Calculated properties

HSE predicts that SrPdRuGe2 (F222) has a V/N of 19.2 Å^3/atom.
DFT-LDA predicts that YLuBiO2 (Cmmm) (periodic 1/1 multilayer) has a V/N of 18.5 Å^3/atom.
r²SCAN gives Sr2TmReO6 (Fm-3m) a V/N of 13.8 Å^3/atom.
MACE-MPA-0 (machine-learned potential) gives Sr2PbO4 (P2_1/m) a V/N of 19.5 Å^3/atom. Experimentally, Sr2PbO4 (Pbam) has a volume of 15.47 Å³/atom (diffraction).
HSE predicts that Au2AgPd7Sn2 (Cm) has a V/N of 16.5 Å^3/atom.
r2SCAN+rVV10 predicts that C3H14Cl5N (Cc) has a V/N of 12.0 Å^3/atom.
r2SCAN+rVV10 gives IrMo3Te5 (Pmc21) a V/N of 23.9 Å^3/atom.
DFT-LDA gives RbInO2 (R-3m) a V/N of 14.9 Å^3/atom.
r2SCAN+U predicts that β-LiGaO2 has a V/N of 10.7 Å^3/atom. In experiments on it, the volume is 10.75 Å³/atom (diffraction).
SevenNet-0 (machine-learned potential) predicts that Rb3NiO2 (P4_2/mnm) (uniaxial strain ε = +2.25% along [110]) has a V/N of 25.7 Å^3/atom.
r²SCAN predicts that YCuSnSe2S (Cmcm) has a V/N of 22.6 Å^3/atom.
r2SCAN+U gives Cs4NpF10 (I4/m) a V/N of 23.5 Å^3/atom.
DFT-LDA predicts that zinc-blende InSb (F-43m) has a V/N of 33.7 Å^3/atom. When InSb (F-43m) is measured, the volume is 34.12 Å³/atom (diffraction).
PET-OMat-S (machine-learned potential) predicts that Cd2CuC10N4O8H14Cl4 (P-1) has a V/N of 13.2 Å^3/atom. In experiments on it, the volume is 12.39 Å³/atom (190 K, diffraction).
r²SCAN gives RhSbSe (P2_13) a V/N of 20.1 Å^3/atom.
DFT-LDA predicts that CaAs (P-62m) has a V/N of 24.7 Å^3/atom. In the lab, it shows a volume of 26.39 Å³/atom (diffraction).
r²SCAN predicts that Hg2Mo5O16 (P2/c) has a V/N of 14.8 Å^3/atom.
r²SCAN gives CsKBi3 (Fmmm) a V/N of 46.2 Å^3/atom.
r2SCAN+rVV10 gives LiBa2In7 (P-4m2) a V/N of 29.0 Å^3/atom.
SevenNet-0 (machine-learned potential) predicts that ordered Pd5Se0.5S3.5 (P1) has a V/N of 17.5 Å^3/atom.
r2SCAN+rVV10 gives CePO4 (P6222) a V/N of 15.8 Å^3/atom. Experimentally, CePO4 (P21/c) has a volume of 12.50 Å³/atom (diffraction).
PBE0-1/3+SOC gives FrBiBr6 (R-3) ((11-20) biaxial strain, ε = +1.5%) a V/N of 41.0 Å^3/atom.
DFT-LDA gives ordered BaCa2PSb0.5As0.5 (I4mm) a V/N of 34.9 Å^3/atom.
optB88-vdW gives ScHfMo4 (F-43m) a V/N of 18.0 Å^3/atom.